At the r2SCAN+D3 level, trigonal antimony(III) bromide (space group P31c) shows a net spin moment of 0.00 μB per atom.
At the GGA-PBE level, Li3AgS2 (space group R-3c) shows a net spin moment of 0.00 μB per atom.
At the GGA-PBE level, tetragonal CeIr₂GaSi (space group P4/nmm) shows a net spin moment of 0.00 μB per atom.
According to PBE0, cubic rubidium hexafluorobismuthate (space group Fm3̄m) has a net spin moment of 0.00 μB per atom.
At the HSE level, rhombohedral ordered CaSe₀.₅S₀.₅ (space group R3̄m) shows a net spin moment of 0.00 μB per atom.
At the HSE level, orthorhombic Na₂AuSb (space group Cmcm) shows a net spin moment of 0.00 μB per atom.
At the r²SCAN level, KAlWO5 (space group P21/m) shows a net spin moment of 0.00 μB per atom.
According to r²SCAN, GdAsO4 (space group I41/amd) has a net spin moment of 0.00 μB per atom.
According to r²SCAN, tetragonal Na₂MgSnGe₄ (space group I4̄2d) has a net spin moment of 0.00 μB per atom.
At the GGA-PBE level, trigonal barium manganese niobate (space group P3̄m1) shows a net spin moment of 0.00 μB per atom. Measurements on it find a saturation moment per atom of 0.3267 μB (polycrystal, in a saturating field, 1.5 K, dc magnetization up to 35 T).
According to r2SCAN+rVV10, cubic ArTlTaCl₆ (space group F4̄3m) has a net spin moment of 0.00 μB per atom.
According to r²SCAN, tetragonal RbLi₂F₃ (space group I4/mmm) has a net spin moment of 0.00 μB per atom.
According to rev-vdW-DF2, trigonal KAu₃O₂ (space group P3̄m1) has a net spin moment of 0.00 μB per atom.
At the r²SCAN level, orthorhombic RaGe (space group Cmcm) shows a net spin moment of 0.00 μB per atom.
At the r2SCAN+rVV10 level, monoclinic HgNiS₂ (space group C2/m) shows a net spin moment of 0.00 μB per atom.
At the r2SCAN+U+rVV10 level, tetragonal Rb₃FeCl₅ (space group I422) (remark: the magnetic order is undecided) shows a net spin moment of 0.00 μB per atom.